Compound & Space group & System & Theory & Remark & Cell volume per atom [Å³ per atom] & measured \\
\hline
NbMoO₄ & No. 113 & - & r2SCAN+U & - & 12.0 & - \\
Ti₅WRu₄ & No. 123 & external pressure of 4 GPa & DFT-PBEsol & - & 14.2 & - \\
FeRh₄ZnSn₂ & No. 123 & - & DFT (r2SCAN) & not the ground state & 15.0 & - \\
TlNdBr₄ & No. 15 & - & r2SCAN+rVV10 & - & 38.7 & - \\
(TeCl₃)(AsF₆) & No. 14 & - & r2SCAN+rVV10 & - & 18.8 & - \\
MgS & R3m & - & DFT (r2SCAN) & - & 22.7 & MgS (Fm-3m): volume 17.61 Å³/atom (diffraction) \\
HfPd₂Zn & No. 123 & - & DFT (r2SCAN) & - & 16.2 & - \\
Sc₂PdPt₃Si₄ & No. 115 & - & DFT (r2SCAN) & - & 16.2 & - \\
Sm₂Mo₄O₁₅ & No. 2 & - & DFT (r2SCAN) & - & 15.4 & volume 15.40 Å³/atom (diffraction) \\
Sb₂O₂Se & No. 71 & external pressure of 1.5 GPa & PET-OMAD-S (machine-learned potential) & - & 20.0 & - \\
Ra₃Fe₂O₈ & No. 166 & - & r2SCAN+U & - & 16.6 & - \\
NbNi₃ & No. 194 & - & SevenNet-l3i5 (machine-learned potential) & - & 12.4 & NbNi3 (Pmmn): volume 12.32 Å³/atom (diffraction) \\
LaTaNbGe₂ & No. 119 & - & DFT (r2SCAN) & - & 20.8 & - \\
Pd8In2As & P4/mmm & - & DFT (r2SCAN) & - & 16.1 & - \\
full-Heusler Rh₂MnGe & - & - & BEEF-vdW & - & 14.2 & - \\
Cu₃In₃Ta₂S₈ & No. 5 & - & DFT (r2SCAN) & - & 25.5 & - \\